## NH4CaBr3 (Pnma)
r2SCAN+rVV10 results
mean electron mass: 0.39 m_e

## CuAl0.25Fe0.75S2 (I-42d), randomly substituted solid solution
DFT (r2SCAN) results
density: 4.03 g/cm³
volume above Vegard's law: 0.3 %

## (20-1)-oriented Ru2Si surface (C2/m), RuSi termination above Ru
DFT (r2SCAN) results
work function: 5.03 eV

## a-Sb32Si32Te36
r2SCAN with HSE06's shift results
remark: a learned potential made the glass; this method failed a lab check: Tauc gap, between like materials
calculated Tauc gap: 0.728 eV

## Ba3GdFe2O9 (P3m1)
r2SCAN+U results
electron mass (in the ab plane): 2.5 m_e
electron mass (along c): 12 m_e

## C6H16Cl2N2 (P2_1/c)
r2SCAN+rVV10 shifted to the HSE06 gap results
refractive index at long wavelengths: 1.60
electronic permittivity: 2.56
refractive index at 589 nm: 1.62
birefringence at long wavelengths: 0.011
birefringence at 589 nm: 0.012
Abbe number: 60

## K2CuTaS4 (Fddd)
r2SCAN+rVV10 results
field gradient Vzz (K): 0.69 ×10²¹ V/m²
field gradient's asymmetry (K): 0.41
quadrupole coupling size (K): 1.01 MHz
highest NQR line (K): 0.517 MHz
field gradient Vzz (Cu): -1.54 ×10²¹ V/m²
field gradient's asymmetry (Cu): 0.50

## NbInO2 (R-3m)
hybrid DFT (HSE06) results
volume: 14.3 Å³/atom

## ReMo3S7Se (P3m1)
r2SCAN+D3(BJ) results
density of states within about 0.4 eV of the Fermi level: 0.307 states/eV per atom
spin polarisation near the Fermi level: 25.02 %
shear modulus (Hill average): 30.61 GPa
Young's modulus (Hill average): 76.59 GPa
elastic constant C11: 161.3 GPa
elastic constant C12: 69.87 GPa

## ordered In0.25Al0.75Sb (P-43m), electron transport
r2SCAN with spin–orbit coupling results
remark: The undoped crystal's own electrons and holes change the coefficient by 10 μV/K or more up to 10¹⁸ per cm³ at 900 K, and the second set's often at heavier doping and lower temperature too. Those values hang on the gap, and on giving electrons and holes the same relaxation time. r2SCAN usually makes a gap too narrow. HSE06 gives these bands a gap of 1.27 eV
Seebeck coefficient at 300 K (doping 1e+18 per cm³): -362 μV/K
Seebeck coefficient at 300 K (doping 1e+19 per cm³): -180 μV/K
Seebeck coefficient at 300 K (doping 1e+20 per cm³): -68 μV/K
Seebeck coefficient at 300 K (doping 1e+21 per cm³): -55 μV/K

## ScVO4 (P2/c)
DFT-PBEsol results
bulk modulus: 165 GPa
observed: ScVO4 (zircon, I41/amd): bulk modulus = 178 GPa (300 K, high-pressure powder XRD)

## La0.5Y0.5VO3 (P2_1/c), randomly substituted solid solution
r2SCAN+U results
mixing energy: 18.4 meV/atom
interaction parameter: 0.368 eV per shared site
net spin moment: 0.00 μB/atom
density: 6.01 g/cm³
volume above Vegard's law: 0.4 %

## ordered AlP0.5Sb0.5 (Pmn2_1)
DFT-PBEsol results
volume: 24.5 Å³/atom

## MnPtSe4 (C2/m)
rev-vdW-DF2 results
reflectance at 589 nm: 53.41 %
refractive index at 589 nm: 3.474
extinction coefficient at 589 nm: 3.132
refractive index at 193 nm: 1.542
extinction coefficient at 193 nm: 1.429

## monolayer Bi2Te3 on V(100)
r2SCAN+rVV10 results
remark: the sheet didn't stay whole
unrelaxed work of separation: 4.236 J/m²
spacing: 1.839 Å
work function of the contact: 3.870 eV
change of vacuum level on adding the sheet: 0.828 eV

## PbBiO2F (P2_1/m), ε_[001] = +0.75%, uniaxial
DD-r2SCANH results
calculated smallest direct gap: 4.194 eV

## Ni2SbTe2 (P63/mmc), neutral Ni vacancy, Ni-rich
r2SCAN+rVV10 results
unrelaxed formation energy: 1.23 eV
change of net moment: 0.0 μB

## Hg2IrF8 (C2/m)
DFT (r2SCAN) results
energy above hull: 2 meV/atom
cohesive energy: 3.01 eV/atom
density: 7.96 g/cm³
formation energy with spin-orbit coupling: -1.646 eV/atom

## Cu3Au-type PtNi3, magnetic ordering: ferromagnetic
DFT (LDA) results
net moment: 0.51 μB/atom
observed: PtNi3 (Cu3Au type (L1_2), ordered, Pm-3m): saturation moment per atom = 0.38 μB (annealed, ordered; extrapolated to 0 K)

## Ca6Pd5 (Immm)
r2SCAN-L results
net moment: 0.00 μB/atom

## yttrium orthovanadate (YVO4) (I4_1/amd)
DFT (LDA) results
volume: 12.7 Å³/atom
observed: volume = 13.28 Å³/atom (diffraction)

## ordered Sn0.5Ge0.5Te0.5Se0.5 (P2_1/m), temperature: 900, bands: hse06, doping: 19
Boltzmann transport at a constant relaxation time (r2SCAN's bands fitted to HSE06's, with spin-orbit coupling) results
Seebeck coefficient with 10¹⁹ holes per cm³ at 900 K from the bands alone: 272 μV/K
conductivity mass with 10¹⁹ holes per cm³ at 900 K: 0.37 mₑ
complexity factor with 10¹⁹ holes per cm³ at 900 K: 1.9
peak power factor with holes at 900 K for 10 fs: 34.9 μW/(cm K²)
peak power factor with holes at 900 K for 10 fs along the best axis: 52.7 μW/(cm K²)
ratio of the best axis's peak power factor with holes at 900 K to the worst axis's at that doping: 4.0

## ordered Sr0.5Ca0.5Ge2 (Immm)
DFT (r2SCAN) results
quadrupole coupling size (Ca): 1.41 MHz
highest NQR line (Ca): 0.276 MHz
field gradient Vzz (Ge): 8.00 ×10²¹ V/m²
field gradient's asymmetry (Ge): 0.46
quadrupole coupling size (Ge): 37.9 MHz
highest NQR line (Ge): 6.21 MHz

## NdHI2 (P6_3/mmc)
rVV10+SOC results
net moment: 0.75 μB/atom

## La2Mn2O3Se2 (I4/mmm)
LAK results
net moment: 0.00 μB/atom

## Sr7H12Br2 (P-6), electron transport
r2SCAN with spin–orbit coupling results
Seebeck coefficient at 900 K (doping 1e+18 per cm³): -808 μV/K
Seebeck coefficient at 900 K (doping 1e+19 per cm³): -610 μV/K
Seebeck coefficient at 900 K (doping 1e+20 per cm³): -412 μV/K
Seebeck coefficient at 900 K (doping 1e+21 per cm³): -216 μV/K

## Li4FeIrO6 (C2)
r2SCAN with spin–orbit coupling results
orbital moments (spins along [0.94 0 1], Fe): 0.023 μB
orbital moments (spins along [0.94 0 1], Ir): 0.224 μB
orbital moments (spins along b, Fe): 0.033 μB
orbital moments (spins along b, Ir): 0.233 μB

## Zn2Mo3O8 (P63mc)
r2SCAN+U results
lattice constant a: 5.773 Å
lattice constant c: 9.910 Å
observed: a = 5.759, c = 9.903 Å (diffraction)

## Ta3Al4 (I4/mmm)
DFT (r2SCAN) results
density: 9.186 g/cm³
mean distance to the nearest neighbour: 2.760 Å
lattice constant a: 3.306 Å
lattice constant c: 21.53 Å
mean distance from the Ta site to its 14 nearest neighbours: 2.979 Å

## MgFePt2 (P4/mmm), +0.5% biaxial strain parallel to (001)
rVV10 results
lowest optical phonon at the zone centre (negative if imaginary): 76.56 cm⁻¹

## HfZrCoNi (Amm2)
DFT (r2SCAN) results
density of states within about 0.4 eV of the Fermi level: 0.749 states/eV per atom

## Tl3MnO4 (P6_3)
harmonic phonons (r2SCAN, with PBEsol+U's Born charges) results
mean force constant of Tl by r2SCAN: 47 N/m
lowest frequency by r2SCAN among the optical phonons at the zone's centre and the waves that double the cell: 13 cm⁻¹